DFT results

crystal  symmetry  case  experimental value  functional  remark  result
BaSrSn4  P2/m  -  -  DFT (LDA)  -  N(E) within ~0.2 eV of EF 0.106 states/eV per atom
LaPt3Ge2  P63/mmc  -  -  DFT (r2SCAN)  -  ε2^inter(0.5 eV) 74; ε2^inter(0.75 eV) 43; ε2^inter(1 eV) 29; ε2^inter(1.25 eV) 17; ε2^inter(1.5 eV) 12; ε2^inter(2 eV) 12
BaNi2Si2  I4/mmm  -  -  DFT (r2SCAN)  -  hyperbolic window width 0.00 eV; mean ε2 over 800–2500 nm (interband only, no Drude term) 19
NaEr(PO4)F  C2/m  hole carriers  -  hybrid DFT (HSE06)  The holes are so heavy that they may hop rather than move in bands, which the calculation assumes  Seebeck coefficient (1e+18 cm⁻³ doping, 600 K) 862 μV/K; Seebeck coefficient (1e+19 cm⁻³ doping, 600 K) 664 μV/K; Seebeck coefficient (1e+20 cm⁻³ doping, 600 K) 465 μV/K; Seebeck coefficient (1e+21 cm⁻³ doping, 600 K) 267 μV/K
CsKSeF6  P312  neutral H interstitial, 27-atom cell, from the pure elements  -  SevenNet-l3i5 (machine-learned potential)  -  defect formation enthalpy ΔHf 2.37 eV
Tl2AcBiS4  P2/m  -  -  r2SCAN+rVV10  -  Ac 6d orbital occupancy per atom 1.8; Ac 5f orbital occupancy per atom 0.5; centroid of the occupied Ac 5f PDOS (E_VBM = 0) -3.24 eV; S 3p orbital occupancy per atom 4.6; centroid of the occupied S 3p PDOS (E_VBM = 0) -2.19 eV
ThCr2Si2-type TlCo2Se2  -  -  -  DFT (r2SCAN)  -  Bader volume averaged over Tl sites 28.4 Å3; Bader volume averaged over Co sites 12.5 Å3; Bader volume averaged over Se sites 25.7 Å3
Er5S7  C2/m  -  -  DFT (r2SCAN)  -  real part of the dielectric constant at a wavelength of 633 nm 4.2; imaginary permittivity ε″ at 633 nm 1.5
CuHg2InS4  Pmn2_1  -  -  DFT (r2SCAN)  -  C44 16.7 GPa; C55 16.7 GPa; C66 18.1 GPa
FeAlSn  I4mm  -  -  DFT (LDA)  -  mean atomic volume 14.7 Å³ per atom
Sr2IrCuGa4  Amm2  193Ir Mössbauer spectrum  -  DFT (r2SCAN)  -  Ir Mössbauer isomer shift with respect to iridium metal 0.50 mm/s
Al7Sb  P-6m2  -  -  DFT (PBEsol)  -  mean atomic volume 17.9 Å³ per atom
tetragonal rutile SnO2  -  +1.6% [110] uniaxial strain, lateral dimensions fixed  unstrained SnO2 (rutile, P42/mnm): highest zone-centre phonon = 779.2 cm⁻¹ (powder, Raman)  DFT (r2SCAN)  without LO-TO splitting  highest Γ-point phonon frequency 746 cm^-1
LiBaAs  P-6m2  electrons  -  r2SCAN + spin-orbit coupling  The undoped crystal's own electrons and holes change the coefficient by 10 μV/K or more up to 10¹⁸ per cm³ at 900 K, and the second set's often at heavier doping and lower temperature too. Those values hang on the gap, and on giving electrons and holes the same relaxation time. r2SCAN usually makes a gap too narrow. HSE06 gives these bands a gap of 1.20 eV  Seebeck coefficient (1e+18 cm⁻³ doping, 300 K) -339 μV/K; Seebeck coefficient (1e+19 cm⁻³ doping, 300 K) -158 μV/K; Seebeck coefficient (1e+20 cm⁻³ doping, 300 K) -61 μV/K; Seebeck coefficient (1e+21 cm⁻³ doping, 300 K) -95 μV/K
Ba2InZrO6  Fm-3m  -  -  hybrid DFT (HSE06)  -  size of the largest magnetic moment inside any oxygen atomic sphere 0.18 μ_B
C10H6F4O4  P2_1/c  -  -  r2SCAN+rVV10  -  C11 28.1 GPa; C12 13.6 GPa; C13 7.0 GPa; C22 18.9 GPa; C23 11.6 GPa; C33 18.3 GPa
CsAgSe  P6_3/mmc  -  -  DFT (LDA)  doubtful: the gap is so narrow that the bands may be crossed or inverted  computed band gap 0.06 eV
CdS2O7  P2_1/c  -  -  DFT (r2SCAN)  -  average vibrational frequency of the cadmium atoms 118 cm^-1; average vibrational frequency of the sulfur atoms 673 cm^-1; average vibrational frequency of the oxygen atoms 513 cm^-1
Ac(OH)2I  P2_1/m  -  -  hybrid DFT (HSE06)  -  computed Eg (direct) 4.75 eV; computed E_gap with SO coupling 4.41 eV; computed minimum vertical band gap in the presence of SOC 4.41 eV
EuHg3  P6_3/mmc  -  -  DFT (r2SCAN)  -  CIE 1976 lightness 79; CIE a* -4; b* -1; CIELAB chroma C* 5
cubic ScNi2(110) on orthorhombic PbZrO3(100)  -  -  -  r2SCAN+rVV10 with HSE06 band edges  this method failed a lab check: a barrier's change between two metals on one substrate  electron Schottky barrier 0.225 eV; hole Schottky barrier 3.31 eV
Ag2AuGa  P4/mmm  -  -  DFT (r2SCAN)  -  shear modulus μ 18.1 GPa; Young's modulus of elasticity 51.4 GPa; negative ratio of transverse to axial strain 0.42; theoretical density 11.8 g/cm3; bulk modulus under hydrostatic loading 107 GPa; universal elastic anisotropy (AU) 6.3
Co3In2O8  C2/m  neutral In vacancy, 26-atom cell  -  hybrid DFT (HSE06)  -  N(E) within ~0.4 eV of EF 0.002 states/eV per atom; net μ_spin per cell 5 μ_B; maximum local spin moment 0.864 μ_B
melt-quenched amorphous Al–Hf–O (25 at.% Al, 12.5 at.% Hf and 62.5 at.% O)  -  niobium atom occupying an aluminum site, site-averaged value, EF = Ev, elemental references Nb (A2, bcc) and Al (A1, fcc)  -  DFT (r2SCAN)  the same calculation in HSE06 failed its lab check; a learned potential made the glass  defect formation energy (q = +2) -2.44 eV; defect formation energy (q = +1) 0.04 eV; defect formation energy (q = 0) 3.36 eV; defect formation energy (q = -1) 7.27 eV